Calculated properties

Cs₂Zn₃S₄ (cesium zinc sulfide) in Ibam by PBE -> volume 26.6 Å³/atom
Ti₂NbCN₂ in I4mm by PET-OMat-S (machine-learned potential) -> shear modulus (Hill average) 161.1 GPa, Young's modulus (Hill average) 400.6 GPa, elastic constant C11 498.8 GPa, elastic constant C12 191.9 GPa, elastic constant C13 133.6 GPa, elastic constant C33 442.2 GPa
In₂GaP₃ (indium gallium phosphide) in I-4m2 by PBEsol -> elastic constant C13 55.22 GPa, elastic constant C33 105.9 GPa, elastic constant C44 48.12 GPa, Poisson's ratio (Hill average) 0.279, Vickers hardness (empirical estimate) 5.595 GPa, longitudinal speed of sound in a polycrystal 5.121 km/s
CsCl-type LiAg, under biaxial strain of -1% in the (110) plane by LDA -> density of states within about 0.2 eV of the Fermi level 0.293 states/eV per atom, mean Fermi velocity 10.18 10⁵ m/s, Drude plasma energy (mean over directions) 7.986 eV, resistivity times mean free path, ρλ (mean over directions) 8.752 10⁻¹⁶ Ω m², energy relative to the unstrained cell 1.018 meV/atom, mean in-plane stress, positive in tension -1.077 GPa
Ni₄BeB (nickel beryllium boride) in P4/mcc by r2SCAN -> shear modulus 102 GPa, Young's modulus 266 GPa
ErPt₂B₂C in I4/mmm by r2SCAN -> bulk modulus 221 GPa
fcc calcium in Fm-3m by r2SCAN -> electrons' mean free path at 300 K 24.10 nm
ordered Mo₀.₅W₀.₅C in P-3m1 by rSCAN -> volume 10.5 Å³/atom
BaIrGe₂As in I4mm by r2SCAN -> net magnetic moment 0.00 μB/atom
antifluorite magnesium silicide, uniaxial strain ∥ [110]: -0.75% by PBEsol -> volume 20.9 Å³/atom; vs experiment: unstrained Mg2Si (Fm-3m): volume 21.34 Å³/atom (diffraction)
Li₃CoF₅ (lithium cobalt fluoride) in P3 by r2SCAN+U -> density 3.42 g/cm³, energy above competing phases 26 meV/atom
Ca₄Fe₂Al₂O₁₁ (calcium iron aluminum oxide) in I4/m by r2SCAN -> largest atomic moment 2.89 μB, magnetisation 0.00 T, lead of parallel spins over the best other order -43 meV per magnetic atom